{"formula": "trigonal ordered Si0.5Sn0.5", "sg": "P3m1", "xc": "PET-OMAD-S (machine-learned potential)", "S_298.15 [J/(mol K)]": 32.57}
{"formula": "rutile F2Mg", "sg": "P42/mnm", "xc": "PBEsol", "S_298.15 [J/(mol K)]": 58.41, "lab value": "standard entropy = 57 J/(mol K) (tetragonal)"}
{"formula": "NiAs-type PtSn", "xc": "PET-OMAD-S (machine-learned potential)", "S_298.15 [J/(mol K)]": 83.16}
{"formula": "trigonal AlN3ScY", "sg": "P3m1", "xc": "PBEsol", "S_298.15 [J/(mol K)]": 100.44}
{"formula": "trigonal AlCaHSi", "sg": "P3m1", "xc": "PET-OMAD-S (machine-learned potential)", "S_298.15 [J/(mol K)]": 84.20}
{"formula": "rhombohedral Al4C3", "xc": "PET-OMAD-S (machine-learned potential)", "S_298.15 [J/(mol K)]": 91.70, "lab value": "standard entropy = 88.97 J/(mol K) (powder, 298.15 K, third-law integration of adiabatic calorimetry from 18 K)"}
{"formula": "rhombohedral LiS2Y", "sg": "R-3m", "xc": "PBEsol", "S_298.15 [J/(mol K)]": 113.08}
{"formula": "tetragonal Au2Sc", "sg": "I4/mmm", "xc": "PET-OMAD-S (machine-learned potential)", "S_298.15 [J/(mol K)]": 122.16}
{"formula": "rhombohedral AlNi", "sg": "R-3m", "xc": "PBEsol", "S_298.15 [J/(mol K)]": 52.22, "lab value": "AlNi (CsCl type, Pm-3m): standard entropy = 12.93 cal/(mol K) (298 K)"}
{"formula": "AlB2-type B2Y", "sg": "P6/mmm", "xc": "PET-OMAD-S (machine-learned potential)", "S_298.15 [J/(mol K)]": 46.02}
{"formula": "hexagonal diamond Si", "xc": "PBEsol", "S_298.15 [J/(mol K)]": 19.86, "lab value": "Si (Fd-3m): standard entropy = 18.83 J/(mol K) (298.15 K)"}
{"formula": "hexagonal Be", "sg": "P63/mmc", "case": "pressure: 6 GPa", "xc": "PET-OMAD-S (machine-learned potential)", "S_298.15 [J/(mol K)]": 8.162, "lab value": "Be (P63/mmc) at ambient pressure: standard entropy = 9.5 J/(mol K) (298.15 K, evaluated compilation)"}
{"formula": "rhombohedral CNNaO", "sg": "R3m", "xc": "PBEsol", "S_298.15 [J/(mol K)]": 95.44, "lab value": "standard entropy = 96.64 J/(mol K) (298.15 K, critically evaluated thermochemical data)"}
{"formula": "trigonal ordered In0.5Al0.5P0.5Sb0.5", "sg": "P3m1", "xc": "PBEsol", "S_298.15 [J/(mol K)]": 66.28}
{"formula": "NaInO2", "sg": "R-3m", "xc": "PBEsol", "S_298.15 [J/(mol K)]": 88.12}
{"formula": "Ti", "sg": "P6/mmm", "case": "at 12 GPa", "xc": "PBEsol", "S_298.15 [J/(mol K)]": 27.77, "lab value": "Ti (II) at ambient pressure: standard entropy = 30.6 J/(mol K) (298 K)"}
{"formula": "tetragonal SeSiTi", "sg": "P4/nmm", "xc": "PBEsol", "S_298.15 [J/(mol K)]": 71.79}
{"formula": "trigonal ordered GaP0.5Sb0.5", "sg": "P3m1", "xc": "PET-OMAD-S (machine-learned potential)", "S_298.15 [J/(mol K)]": 66.58}
{"formula": "MoP", "sg": "P-6m2", "case": "at 4 GPa", "xc": "PBEsol", "S_298.15 [J/(mol K)]": 39.98}
{"formula": "GeSi3", "sg": "P3m1", "xc": "PBEsol", "S_298.15 [J/(mol K)]": 91.28}